First-principles data

With an estimate of Ce³⁺'s light (PBEsol ΔSCF and a learned potential's force constants), we obtain for CaYAlO<sub>4</sub> (calcium yttrium aluminum oxide) (Pnma) a Ce(III) luminescence Stokes shift (est.) of 0.36 eV and an estimated FWHM of each of the two Ce³⁺ emission bands at 300 K of 261 meV. With an estimate of Ce³⁺'s light (r2SCAN+U ΔSCF and a learned potential's force constants), we obtain for YLaI<sub>2</sub>Cl<sub>4</sub> (Amm2) a Ce(III) luminescence Stokes shift (est.) of 0.27 eV and an estimated FWHM of each of the two Ce³⁺ emission bands at 300 K of 199 meV.